Q: What does PET-OMAD-S (machine-learned potential) give for Ga₇P₄As₃ [R3m]?
A: The bulk elastic modulus is 72 GPa.

Q: What does r2SCAN+rVV10 give for Sr₄TeS₃ [R-3m] (at 300 K)?
A: The frequency below which phonons contribute 50% of κL in 100 nm grains is 74 cm^-1 and the frequency below which phonons contribute 90% of κL in 100 nm grains is 131 cm^-1.

Task: estimate the r2SCAN + SOC result for conduction electrons in Hg₂CdTe₃ [Cc] (remark: The undoped crystal's own electrons and holes change the coefficient by 10 μV/K or more up to 10¹⁸ per cm³ at 300 K, up to 10¹⁸ at 600 K and up to 10¹⁹ at 900 K, and the second set's often at heavier doping and lower temperature too. Those values hang on the gap, and on giving electrons and holes the same relaxation time. r2SCAN can close a real gap. HSE06 gives these bands a gap of 0.18 eV).
Answer: thermopower at 900 K for a doping level of 1e+18 cm⁻³ -63 μV K⁻¹ and thermopower at 900 K for a doping level of 1e+19 cm⁻³ -90 μV K⁻¹

Q: What does r2SCAN+rVV10 with HSE06 band edges give for antisite selenium on the zinc sublattice in CdZnSe₂ [P-4m2] (remark: further charges may be stable)?
A: The 300 K emission peak width (FWHM) for capture of a CBM electron by the +1 charge state is 0.39 eV.

Task: estimate the HSE06 + SOC result for Rh₃InPbS₂ [R-3m].
Answer: intrinsic electrical conductivity divided by the relaxation time at 300 K 66 ×10¹⁸ per Ω m s, intrinsic electrical conductivity divided by the relaxation time at 600 K 68 ×10¹⁸ per Ω m s and intrinsic electrical conductivity divided by the relaxation time at 900 K 72 ×10¹⁸ per Ω m s

Q: What does r²SCAN give for LiEuB3S6 [Cc]?
A: The Li-site Vzz is 0.054 ×10²¹ V/m², the (Vxx − Vyy)/Vzz at the Li site is 0.75, the abs(CQ) for Li is 0.052 MHz, the highest nuclear quadrupole resonance frequency of lithium is 0.028 MHz, the Eu-site Vzz is -5.64 ×10²¹ V/m² and the (Vxx − Vyy)/Vzz at the Eu site is 0.87.

Q: What does PBEsol give for CdHgSeS [Cc]?
A: The formation energy from the elements is -0.40 eV per atom.

Task: estimate the r2SCAN+rVV10 result for K₄Cu₂SbAs [Amm2] (at 300 K).
Answer: phonon thermal conductivity (κph) 1.1 W/mK, isotopically pure κph 1.1 W/mK, lattice thermal conductivity at a grain size of 100 nm 0.91 W/mK, lattice thermal diffusivity 0.82 mm²/s, CV/V 1.36 MJ/(m³ K) and heat-capacity-weighted phonon–phonon linewidth in per cent of frequency 3.9

Q: What does HSE06 give for BaFe₃(CO₃)₄ [R3]?
A: The optical permittivity ε_opt is 3.02, the index of refraction is 1.74, the Δn is 0.191, the electronic zero-frequency reflectivity R(0) is 0.072 and the electronic dipole polarizability is 21.7 Å³ per formula unit.

Q: What does r²SCAN give for ZrNiPt₆ [C2/m]?
A: The DOS at the Fermi level is 0.84 per eV per atom.

Task: estimate the r²SCAN result for olivine-type magnesium thioaluminate.
Answer: formation energy from the elements -1.40 eV per atom

Q: What does r2SCAN+SOC give for Y₃RhGa₃Sn₂ [P-62m]?
A: The average DOS within approximately ±0.2 eV of the Fermi level is 0.328 states/eV per atom.

Task: estimate the r²SCAN result for W₂₈Tc₄Si₇ [P4mm].
Answer: calculated density 15.99 g/cm3, E_coh 7.31 eV per atom and density of states at the Fermi level 0.354 per eV per atom

Q: What does PBEsol give for Ba₆SbP₅ [P31m]?
A: The formation energy from the elements is -0.99 eV per atom.

Q: What does r2SCAN+rVV10 give for C₁₂H₁₂CdCl₂N₂O₂ [P-1]?
A: The C45 is -2.0 GPa, the C46 is -7.8 GPa and the C56 is -1.9 GPa.

Task: estimate the r2SCAN with HSE06 band edges result for a titanium-for-niobium substitution in KLi₄NbO₅ [P-1].
Answer: zero-phonon line energy E_ZPL for capture of an electron by the defect with charge 0 4.21 eV, Franck–Condon relaxation energy on electron trapping by the 0 charge state 1.36 eV, average phonon energy for electron capture in charge state 0 62 meV, S (Huang–Rhys, lower bound) for e⁻ capture at q = 0 22.0 and emission maximum assuming radiative electron capture by a center of charge 0 2.85 eV

Task: estimate the r2SCAN + SOC result for conduction electrons in monoclinic barium bismuthate [C2/m] (remark: The undoped crystal's own electrons and holes change the coefficient by 10 μV/K or more up to 10¹⁸ per cm³ at 300 K, up to 10¹⁹ at 600 K and up to 10²⁰ at 900 K, and the second set's often at heavier doping and lower temperature too. Those values hang on the gap, and on giving electrons and holes the same relaxation time. r2SCAN usually makes a gap too narrow. HSE06 gives these bands a gap of 0.59 eV).
Answer: (PF/τ)_max (300 K) 6.2 ×10¹⁰ W/(m K² s), (PF/τ)_max (600 K) 21 ×10¹⁰ W/(m K² s) and (PF/τ)_max (900 K) 40 ×10¹⁰ W/(m K² s)

Task: estimate the r²SCAN result for Ca₃MgPd₃ [Cmcm].
Answer: plasma frequency 3.71 eV, root-mean-square Fermi velocity 5.79 ×10⁵ m/s, ρλ 21.6 ×10⁻¹⁶ Ω m², minimum plasma frequency 3.54 eV, maximum plasma frequency 3.97 eV and figure of merit ρλ along the optimal transport axis 19.8 ×10⁻¹⁶ Ω m²

Q: What does r²SCAN give for InNb3O9 [P21]?
A: The magnetic moment is 0.00 μ_B/atom.

Task: estimate the r2SCAN+U result for NaMnAlF6 [P-31c].
Answer: Néel transition temperature 1.7 K, MFA critical temperature Tc 2.1 K, TCW -1.0 K, magnon bandwidth 0.24 meV, spin-wave velocity vsw (maximum) 0.11 km/s and velocity of the slowest spin waves 0.09 km/s

Task: estimate the r²SCAN result for Ta3N2 [R-3c].
Answer: calculated density 15.45 g/cm3, decomposition energy (negative if stable) 101 meV/atom, E_coh 7.75 eV per atom and density of states at the Fermi level 0.45 per eV per atom

Q: What does r²SCAN give for K3Am(PO4)2 [P21/m]?
A: The formation energy from the elements is -2.70 eV per atom.

Q: What does HSE06 give for Ba₄TeS₃ [Cmmm]?
A: The computed smallest direct gap is 2.56 eV, the computed band gap with SOC is 2.40 eV and the computed SOC-corrected minimum direct gap is 2.40 eV.

Q: What does revPBE give for LBO (lithium triborate) (remark: it relaxed far from the starting structure)?
A: The atomic volume is 10.0 Å³ per atom.
Experimentally, LiB3O5 (Pna21) has a volume of 8.97 Å³/atom (248 K, diffraction).

Task: estimate the r²SCAN result for LaY₂Au₂Zn₂Si₄ [Immm].
Answer: average interband ε₂ between 800 and 2500 nm 25

Q: What does PBEsol on HSE06 bands + SOC give for Ca₂SSe [R3m]?
A: The directionally averaged electron mobility at 300 K is 36.22 cm2/V·s, the μe,ab (300 K) is 41.79 cm2/V·s and the mobility of electrons parallel to the c axis at T = 300 K is 25.10 cm2/V·s.

Task: estimate the r²SCAN result for CuPd₂F₆ [P4₂/mnm].
Answer: effective mass of electrons 3.50 m_e

Task: estimate the r²SCAN result for Pd₆Ag₅Bi [Immm].
Answer: bulk elastic modulus 131 GPa

Task: estimate the r2SCAN+rVV10 result for TbMg(111) deposited on Ta₂O₅(100) (remark: this method failed a lab check: work of separation).
Answer: work of interfacial separation 1.86 J m⁻²

Q: What does r2SCAN+rVV10 give for (SiO₂)₀.₇₅(P₂O₅)₀.₁₈₈(Al₂O₃)₀.₀₆₃ glass (remark: a learned potential made the glass)?
A: The optical dielectric constant is 2.19 and the static relative permittivity is 4.20.

Task: estimate the r2SCAN+rVV10 result for C₁₅H₁₃Cl₃N₄O₃S [P-1].
Answer: per-atom electron population of the occupied N(2p) states 3.5, mean energy of the filled nitrogen 2p states measured from the valence band edge -5.14 eV, per-atom electron population of the occupied S(3p) states 4.3, mean energy of the filled sulfur 3p states measured from the valence band edge -1.40 eV, per-atom electron population of the occupied Cl(3p) states 5.1 and mean energy of the filled chlorine 3p states measured from the valence band edge -3.54 eV

Task: estimate the r2SCAN+rVV10 result for (NO₂)BF₄ [P2₁/c].
Answer: atomic volume 11.8 Å³ per atom
As measured, it has a volume of 12.36 Å³/atom (100 K, diffraction).